Task: estimate the DFT (PBEsol) result for TaVN2 (space group P-6m2).
Answer: lowest optical phonon at the zone centre (negative if imaginary) 178.3 cm⁻¹, resistivity from phonons at 300 K (in the basal plane) 25.19 μΩ cm, resistivity from phonons at 300 K (along c) 22.63 μΩ cm, electron-phonon coupling constant λ 0.225 and electrons' mean free path at 300 K 9.462 nm

Task: estimate the DFT (PBEsol) result for Ag2CrO4 (silver(I) chromate) (space group Cmcm).
Answer: lowest optical phonon at the zone centre (negative if imaginary) 30.12 cm⁻¹

Task: estimate the r2SCAN meta-GGA result for AuCd (space group P63/mmc) (on the lattice of AuSn).
Answer: lowest optical phonon at the zone centre (negative if imaginary) 72.26 cm⁻¹, resistivity from phonons at 300 K (in the basal plane) 6.270 μΩ cm, resistivity from phonons at 300 K (along c) 6.803 μΩ cm, electron-phonon coupling constant λ 0.287 and electrons' mean free path at 300 K 22.08 nm

Q: What does MACE-MPA-0 (machine-learned potential) give for Si6C5 (space group C2/m)?
A: The lowest optical phonon at the zone centre (negative if imaginary) is 131.0 cm⁻¹.

Task: estimate the DFT (PBEsol) result for InBSbP (space group P3m1).
Answer: lowest optical phonon at the zone centre (negative if imaginary) 27.69 cm⁻¹

Task: estimate the DFT (PBEsol) result for CuAl2 (copper dialuminide) (space group P-3m1).
Answer: lowest optical phonon at the zone centre (negative if imaginary) 160.7 cm⁻¹

Task: estimate the GFN1-xTB (tight binding) result for rock-salt TiC (space group Fm-3m) (+3.38% shear strain between [110] and [001]).
Answer: lowest optical phonon at the zone centre (negative if imaginary) 371.5 cm⁻¹

Q: What does DFT (PBEsol) give for Zn3InAlO6 (space group R3m) (-1% uniaxial strain along [0001])?
A: The lowest optical phonon at the zone centre (negative if imaginary) is 53.34 cm⁻¹.

Q: What does PET-OMAD-S (machine-learned potential) give for YGa2 (space group P6/mmm) (+1.2% biaxial strain in the (0001) plane)?
A: The lowest optical phonon at the zone centre (negative if imaginary) is -30.34 cm⁻¹.

Q: What does PET-OMat-S (machine-learned potential) give for Co6AgNi (space group P-6m2)?
A: The lowest optical phonon at the zone centre (negative if imaginary) is 97.40 cm⁻¹.

Q: What does DFT (PBEsol) give for fluorite-type strontium fluoride (-0.75% biaxial strain in the (110) plane)?
A: The lowest optical phonon at the zone centre (negative if imaginary) is 216.9 cm⁻¹, the mean lattice thermal conductivity at 300 K is 9.538 W/(m K) and the mean lattice thermal conductivity at 300 K with a single isotope of each element is 9.553 W/(m K).
When unstrained SrF2 (cubic, Fm-3m) is measured, the thermal conductivity is 8.3 W/(m K) (single crystal, 300 K).

Task: estimate the DFT (PBEsol) result for white tin (tin) (-1.6% biaxial strain in the (001) plane).
Answer: lowest optical phonon at the zone centre (negative if imaginary) 48.04 cm⁻¹

Q: What does DFT (PBEsol) give for CaSn2Sb2 (space group P-3m1)?
A: The lowest optical phonon at the zone centre (negative if imaginary) is 33.84 cm⁻¹.

Q: What does PET-OMAD-S (machine-learned potential) give for wurtzite BP (space group P63mc)?
A: The lowest optical phonon at the zone centre (negative if imaginary) is 189.8 cm⁻¹, the mean lattice thermal conductivity at 300 K is 433.2 W/(m K), the lattice thermal conductivity across the c axis at 300 K is 466.6 W/(m K), the lattice thermal conductivity along the c axis at 300 K is 366.4 W/(m K) and the mean lattice thermal conductivity at 300 K with a single isotope of each element is 471.1 W/(m K).
Experiment gives BP (F-43m) a thermal conductivity of 490 W/(m K) (295 K, time-domain thermoreflectance). Experiment gives BP (zincblende, F-43m) a thermal conductivity of 4.6 W/(cm K).

Task: estimate the DFT (PBEsol) result for AlB2-type MgB2 (space group P6/mmm).
Answer: lowest optical phonon at the zone centre (negative if imaginary) 339.1 cm⁻¹ and electrons' mean free path at 300 K 19.49 nm

Q: What does DFT (PBEsol) give for hexagonal lanthanum oxysulfide (space group P-3m1) (at 6 GPa)?
A: The lowest optical phonon at the zone centre (negative if imaginary) is 113.2 cm⁻¹, the mean lattice thermal conductivity at 300 K is 18.35 W/(m K), the lattice thermal conductivity across the c axis at 300 K is 19.91 W/(m K), the lattice thermal conductivity along the c axis at 300 K is 15.23 W/(m K) and the mean lattice thermal conductivity at 300 K with a single isotope of each element is 18.38 W/(m K).
Measurements on La2O2S (hexagonal, P-3m1) at ambient pressure find a thermal conductivity of 0.05 W/(cm K) (single crystal).

Task: estimate the DFT (PBEsol) result for wurtzite ZnO (space group P63mc) (+0.75% biaxial strain in the (0001) plane).
Answer: lowest optical phonon at the zone centre (negative if imaginary) 89.44 cm⁻¹, mean lattice thermal conductivity at 300 K 46.63 W/(m K), lattice thermal conductivity across the c axis at 300 K 45.07 W/(m K), lattice thermal conductivity along the c axis at 300 K 49.75 W/(m K) and mean lattice thermal conductivity at 300 K with a single isotope of each element 51.41 W/(m K)
Measurements on unstrained ZnO (P63mc) find a thermal conductivity of 60 W/(m K) (ceramic, 298 K, 0.5% porosity) and a thermal conductivity of 54 W/(m K) (single crystal, along c, 300 K). Measurements on unstrained ZnO (wurtzite, P63mc) find a thermal conductivity of 60 W/(m K) (in the basal plane).

Q: What does DFT-LDA give for Ta3InC (space group Pm-3m)?
A: The lowest optical phonon at the zone centre (negative if imaginary) is 119.0 cm⁻¹.

Q: What does r2SCAN meta-GGA give for hcp elemental silver (space group P63/mmc)?
A: The lowest optical phonon at the zone centre (negative if imaginary) is 68.24 cm⁻¹.

Task: estimate the PET-MAD-S 1.6 (machine-learned potential) result for Na3As-type sodium phosphide (-1% biaxial strain in the (0001) plane).
Answer: lowest optical phonon at the zone centre (negative if imaginary) 65.28 cm⁻¹

Task: estimate the GFN1-xTB (tight binding) result for rock-salt PbSe (space group Fm-3m) (-2.4% biaxial strain in the (001) plane).
Answer: lowest optical phonon at the zone centre (negative if imaginary) -57.89 cm⁻¹

Task: estimate the WC result for Pb2HgTe3 (space group P-3m1).
Answer: lowest optical phonon at the zone centre (negative if imaginary) 44.85 cm⁻¹

Task: estimate the PET-MAD-S 1.6 (machine-learned potential) result for Ba2CuO2Cl (space group R-3m) (+1% uniaxial strain along [0001]).
Answer: lowest optical phonon at the zone centre (negative if imaginary) 42.37 cm⁻¹, mean lattice thermal conductivity at 300 K 3.455 W/(m K), lattice thermal conductivity across the c axis at 300 K 3.923 W/(m K), lattice thermal conductivity along the c axis at 300 K 2.519 W/(m K) and mean lattice thermal conductivity at 300 K with a single isotope of each element 3.482 W/(m K)

Task: estimate the rev-vdW-DF2 result for CdCl2-type cadmium(II) bromide (space group R-3m) (+1.2% biaxial strain in the (0001) plane).
Answer: lowest optical phonon at the zone centre (negative if imaginary) 75.55 cm⁻¹, mean lattice thermal conductivity at 300 K 1.413 W/(m K), lattice thermal conductivity across the c axis at 300 K 1.787 W/(m K), lattice thermal conductivity along the c axis at 300 K 0.665 W/(m K) and mean lattice thermal conductivity at 300 K with a single isotope of each element 1.417 W/(m K)